First-principles data

hexagonal CuNbS2 (P63/mmc) | r2SCAN shifted to the HSE06 gap | n⊥c (λ = 589 nm): 4.30 | real part of the refractive index for E ∥ c at 589 nm: 3.98
monoclinic barium disilicate, N(O), site 8f at 0.24 0.44 0.78 | r2SCAN with HSE06 band edges | ZPL (e⁻ capture at q = 0): 3.93 eV | relaxation energy for electron capture in charge state 0: 1.46 eV | mean phonon energy Eph for capture of an electron by the 0 charge state: 86 meV | lower bound on the HR factor for electron capture at charge 0: 17.0 | free-to-bound emission peak (radiative electron capture, initial q = 0): 2.47 eV
tetragonal Al4NSb3 (I-42m), +4.5% uniaxial strain along [110], other dimensions held | MACE-MPA-0 (machine-learned potential) | strain energy: 15.08 meV atom⁻¹ | uniaxial stress (+ tensile, − compressive): 4.361 GPa
trirutile-type lithium hexafluorotitanate | DFT (r2SCAN) | incompressibility: 57 GPa
tetragonal Hf2Ta2Rh (I4/mmm) | DFT (r2SCAN) | formation energy from the elements: -0.4 eV/atom
P-421m BaS3(001) on Ia-3 Sc2O3(100) | r2SCAN+rVV10 with HSE06 band edges | valence band discontinuity ΔEv (positive if higher in the film): 1.86 eV | conduction band discontinuity ΔEc (positive if higher in the film): -1.37 eV
Ru9Zn7Sb8 (Fm-3m) | DFT (r2SCAN) | modulus of rigidity (G): 76.6 GPa | Young's modulus (Y): 196 GPa | Poisson's ratio (μ): 0.28 | calculated density: 9.22 g cm⁻³ | B: 149 GPa | universal anisotropy factor AU: 0.00
Sn0.881Si0.119O2 (P42/mnm), random alloy | hybrid DFT (HSE06) | calculated electronic band gap Eg with SOC included: 2.90 eV | calculated bowing parameter b of the energy gap: 4.99 eV
CsFeAlH6 (P312) | r2SCAN + spin-orbit coupling | valence-band spin-splitting energy: 79 meV | SOC-induced conduction-band spin splitting: 0.00 meV
orthorhombic C7H9NO3 (P212121) | r2SCAN+rVV10 | effective mass of electrons: 32.00 m_e
Ni3C (R-3c), (01-12) surface, no spin | DFT (r2SCAN) | surface energy σ: 2.0 J/m^2
monoclinic K2Hg3V2O8(OH)2 (C2/m) | DFT (r2SCAN) | energy above the hull (EAH): 27 meV atom⁻¹ | energy of cohesion: 4.00 eV/atom | calculated density: 5.43 g cm⁻³ | formation energy E_f calculated with spin–orbit coupling (SOC): -1.602 eV/atom
trigonal Li2SrSe2 (P-3m1) | DFT (r2SCAN) | Debye temperature from elastic wave velocities: 317.4 K
monoclinic Zn2PdCl6 (C2/c) | r2SCAN+rVV10 shifted to the HSE06 gap | direct absorption edge (α = 1 μm⁻¹): 3.24 eV | calculated absorption onset energy minus bandgap: 0.07 eV | direct absorption edge (α = 10 μm⁻¹): 4.52 eV | direct contribution to the absorption coefficient at 589 nm: 0.00 per μm | limiting efficiency of a 0.5-micrometre-thick solar cell based on the direct absorption spectrum: 2.5 %
tetragonal Ba2Ag2SeSF2 (P4mm) | r2SCAN shifted to the HSE06 gap | calculated absorption onset energy minus bandgap: 0.04 eV | direct absorption edge (α = 10 μm⁻¹): 3.70 eV | direct contribution to the absorption coefficient at 589 nm: 0.00 per μm | limiting efficiency of a 0.5-micrometre-thick solar cell based on the direct absorption spectrum: 13.5 %
monoclinic HgSn3SbP (P21/m) | r2SCAN+rVV10 | C44: 4.6 GPa | C55: 31.1 GPa | C66: 14.2 GPa | C15: 9.0 GPa | C25: -6.7 GPa | C35: 5.3 GPa
orthorhombic Ba2AlTiTe5 (Cmc21) | r2SCAN+rVV10 shifted to the HSE06 gap | calculated absorption onset energy minus bandgap: 0.02 eV | direct absorption edge (α = 10 μm⁻¹): 2.51 eV | direct contribution to the absorption coefficient at 589 nm: 2.8 per μm | limiting efficiency of a 0.5-micrometre-thick solar cell based on the direct absorption spectrum: 25.7 %
NiNb2O6 (P42/mnm), (100) surface, ending in 3 O over NiNb2 | r2SCAN+U | filled surface-state level above Ev: 0.29 eV | mean tensile surface stress (τ11 + τ22)/2: -0.2 N/m
Cm5Ru2O12 (C2/m) | hybrid DFT (HSE06) | calculated electronic band gap: 1.7 eV
KNaNbBr6 (P-31c) | r2SCAN+rVV10 shifted to the HSE06 gap | static refractive index n(0): 1.91 | high-frequency dielectric constant ε∞: 3.65 | real part of the complex refractive index at 589 nm: 1.88 | optical birefringence (λ → ∞): 0.043 | birefringence at a wavelength of 589 nm: 0.094 | direct absorption edge (α = 1 μm⁻¹): 1.59 eV
ReSb5O12(SO4)4 (P-1) | hybrid DFT (HSE06) | calculated electronic band gap: 3.0 eV
hexagonal Ir6Sn5B2 (P-62m), electrons as charge carriers | HSE06 + spin-orbit coupling | 600 K Seebeck coefficient when doped to 1e+18 carriers per cubic centimeter: 3 μV/K | 600 K Seebeck coefficient when doped to 1e+19 carriers per cubic centimeter: 3 μV/K | 600 K Seebeck coefficient when doped to 1e+20 carriers per cubic centimeter: 2 μV/K | 600 K Seebeck coefficient when doped to 1e+21 carriers per cubic centimeter: -2 μV/K
tetragonal Cs2PbCl5Br (I4mm) | DFT (r2SCAN) (remark: doubtful) | direction-averaged hole mass mh (harmonic mean): 1.471 m_e
tetragonal Cu3Ga3SiSe8 (P-4), N(Se), site 4h at 0.25 0.25 0.39, in the growth that favours it most | r2SCAN with HSE06 band edges (remark: further charges may be stable) | defect formation energy E^f for a mid-gap Fermi level: 2.15 eV
C2/m NbSb2(20-1) on P63/mmc MoSe2(0001) | r2SCAN+rVV10 (remark: this method failed a lab check: work of separation) | W_sep: 0.37 J/m^2
hexagonal KCaP3O9 (P-6c2) | DFT (r2SCAN) | volume: 15 Å^3/atom; vs observed: volume 14.88 Å³/atom (293 K, diffraction)
tetragonal Ca2FePt3Ge4 (P-4m2) | DFT (r2SCAN) | mean Ca Bader volume: 13.5 Å^3 | mean Fe Bader volume: 14.3 Å^3 | mean Pt Bader volume: 24.9 Å^3 | mean Ge Bader volume: 17.2 Å^3
orthorhombic CsAgThTe3 (Cmcm) | r2SCAN+rVV10 | Vzz at the Th nucleus: 8.30 ×10²¹ V/m² | Th-site field-gradient asymmetry parameter: 0.19 | magnitude of the Th quadrupole coupling constant: 624 MHz | highest Th NQR frequency: 186 MHz
tetragonal CdSiN2 (I-42d), -0.75% biaxial strain in the (001) plane | DFT (PBEsol) | calculated electronic band gap: 1.8 eV
tetragonal gallium antimonate (I41md), at 300 K | DFT (r2SCAN) | κL ∥ a (within one 100 nm grain): 13 W/m·K | b-axis κph within one 100 nm crystallite: 13 W/m·K | lattice thermal conductivity κL of an individual 100 nm crystallite along the c axis: 16 W/m·K
AgHg2AlTe4 (I-42m), at 1.5 GPa | evGW0@r2SCAN | calculated direct gap Eg,dir: 1.029 eV
rhombohedral NaAsSe2 (R-3m) | PET-OMat-S (machine-learned potential) | lowest optical-branch frequency at the BZ center (negative for an imaginary mode): 61.61 cm-1